[DFT-r2SCAN] hexagonal LiIO3: energy of the nonpolar reference structure relative to the polar phase = 301 meV/atom
[PBEsol+DMFT] AlFeSi (space group No. 107), Ni atom occupying an Al lattice site, 1 out of 9: maximum PM-phase persistent d-shell moment = 0.676 μ_B, largest instantaneous d-shell magnetic moment = 1.693 μ_B
[r2SCAN+U] RbFeMo2O8 (space group P-3m1): E_f = -2.0 eV/atom
[r2SCAN + SOC] RbC8 (space group No. 70) (remark: The undoped crystal's own electrons and holes change the coefficient by 10 μV/K or more up to 10²¹ per cm³ at 300 K, up to 10²¹ at 600 K and up to 10²¹ at 900 K, and the second set's often at heavier doping and lower temperature too. Those values, of which some even have their sign reversed, hang on the overlap, and on giving electrons and holes the same relaxation time. r2SCAN can close a real gap. HSE06 gives these bands no gap): undoped a-axis Seebeck coefficient at 300 K = -7 μV/K, undoped a-axis Seebeck coefficient at 600 K = -14 μV/K, undoped a-axis Seebeck coefficient at 900 K = -22 μV/K, Seebeck coefficient S_b of the undoped material at 600 K = -13 μV/K, Seebeck coefficient S_b of the undoped material at 900 K = -20 μV/K
[evGW0] NaCl, based on the r2SCAN crystal structure: calculated E_gap = 9.0 eV; vs lab value: band gap = 8.5 eV (NaCl structure, approximate value)
[DFT-r2SCAN] SnMgSe2 (space group No. 166): one-dimensional r.m.s. amplitude of vibration of magnesium atoms at 298 K = 0.120 Å, one-dimensional r.m.s. amplitude of vibration of tin atoms at 298 K = 0.130 Å, one-dimensional r.m.s. amplitude of vibration of selenium atoms at 298 K = 0.111 Å
[r2SCAN+rVV10] Pt2AuBi8 (space group C2/m): interband imaginary permittivity ε″ at 3 eV = 12, interband imaginary permittivity ε″ at 5 eV = 5.7
[PBEsol0] Zn3S2Te (space group No. 156): calculated E_gap = 1.8 eV
[DFT-r2SCAN] SnGa5 (space group No. 65): R at λ = 450 nm = 91 %, R at λ = 550 nm = 90 %, R at λ = 633 nm = 89 %, R at λ = 650 nm = 88 %
[DFT-HSE06] GaAgTe2 (space group No. 115): volume = 31 A^3/atom; vs lab value: GaAgTe2 (I-42d): volume = 29.51 Å³/atom (diffraction)
[r2SCAN with HSE06 band edges] TaC on InAlAs2(110) (remark: this method failed a lab check: a barrier's change between two contacts on one III–V crystal; this method failed a lab check: a barrier's change between two nitrides or other such compounds on Si or Ge): n-type barrier height = 0.284 eV, p-type barrier height = 1.08 eV
[DFT-r2SCAN] V2HoK2RbO8 (space group No. 164): energy separation between the two highest valence bands = 0.00 eV
[DFT-r2SCAN] 211 MAX phase AlNb2C: smallest principal value of the phonon-limited resistivity tensor at 300 K = 11.89 μΩ cm
[DFT-r2SCAN] Zn2Sc (space group No. 227): E_f = -0.4 eV/atom
[DFT (LDA)] ordered CdS0.75Se0.25 (space group No. 8): calculated E_gap = 1.0 eV
[r2SCAN+rVV10] BeTlRbBr4 (space group No. 11): average electron effective mass = 1.60 mₑ